First-principles data

* Ca2CrCl6 (No. 5): r2SCAN+U cell volume per atom 35.7 A^3/atom
* inverse perovskite LiSrH3 (Pm-3m): r2SCAN cell volume per atom 10.9 A^3/atom
* titanium monosulfide (No. 187): PBEsol cell volume per atom 14.3 A^3/atom; vs observed: TiS (R-3m): volume 14.86 Å³/atom (diffraction)
* Y5In3 (No. 193): PBE cell volume per atom 29.4 A^3/atom
* Zr2BI2 (No. 164): LDA cell volume per atom 22.7 A^3/atom
* tellurium dioxide (No. 33): r2SCAN+rVV10 cell volume per atom 14.8 A^3/atom; vs observed: TeO2 (P41212): volume 14.66 Å³/atom (diffraction)
* FeNiB2 (Pmmn): r2SCAN cell volume per atom 8.0 A^3/atom
* marcasite-type RuP2 (Pnnm): PBE cell volume per atom 14.8 A^3/atom; vs observed: volume 14.42 Å³/atom (diffraction)
* A-site-ordered BaNdMn2O6: r2SCAN cell volume per atom 11.7 A^3/atom
* Ca2Ga2O2Se3 (No. 164): r2SCAN+rVV10 cell volume per atom 20.7 A^3/atom
* wurtzite magnesium selenide: PET-OMAD-S (machine-learned potential) cell volume per atom 26.1 A^3/atom
* Cs2AgNbSe4 (Fddd): PBE cell volume per atom 37.5 A^3/atom; vs observed: volume 34.89 Å³/atom (diffraction)
* ScInN2 (R-3m): PET-MAD-S 1.6 (machine-learned potential) cell volume per atom 11.9 A^3/atom
* ordered In0.25Ga0.75P (No. 25): PBEsol cell volume per atom 21.3 A^3/atom
* Tl2SnAs2S6 (No. 147): r2SCAN+rVV10 cell volume per atom 25.2 A^3/atom; vs observed: volume 25.17 Å³/atom (diffraction)
* L12 scandium trialuminide: r2SCAN cell volume per atom 17.0 A^3/atom
* HfWN2 (No. 187): r2SCAN cell volume per atom 11.0 A^3/atom
* sodium tetrafluoroferrate (No. 147): r2SCAN cell volume per atom 13.0 A^3/atom; vs observed: NaFeF4 (P21/c): volume 12.99 Å³/atom (diffraction)
* indium fluoride (No. 74): r2SCAN cell volume per atom 16.1 A^3/atom; vs observed: InF3 (R-3c): volume 15.19 Å³/atom (diffraction)
* Li2RhAu (No. 25), no spin: r2SCAN cell volume per atom 14.1 A^3/atom
* ordered Hf0.5Zr0.5F4 (No. 81): r2SCAN cell volume per atom 10.9 A^3/atom
* SrTaF7 (No. 11): r2SCAN cell volume per atom 13.1 A^3/atom
* B2NP (No. 8): r2SCAN+D3(BJ) cell volume per atom 9.6 A^3/atom
* triuranium silicide (No. 225): PBE cell volume per atom 18.9 A^3/atom; vs observed: U3Si (Pm-3m): volume 20.52 Å³/atom (diffraction)
* WSiC2 (No. 156): LDA cell volume per atom 11.3 A^3/atom
* rock salt calcium telluride: PBE+D3(BJ) cell volume per atom 31.0 A^3/atom; vs observed: volume 31.93 Å³/atom (diffraction)
* SrZn2 (No. 227): r2SCAN cell volume per atom 22.3 A^3/atom; vs observed: SrZn2 (Imma): volume 24.28 Å³/atom (diffraction)
* CeTh2O6 (Immm): r2SCAN cell volume per atom 14.2 A^3/atom
* MoCoRhCu (No. 119): PBEsol cell volume per atom 12.5 A^3/atom
* Mg3NiPt2Sn3 (No. 44): r2SCAN cell volume per atom 20.1 A^3/atom
* YCo4Al (No. 180): r2SCAN cell volume per atom 14.5 A^3/atom
* CsZn2Sb2 (No. 139): r2SCAN cell volume per atom 30.5 A^3/atom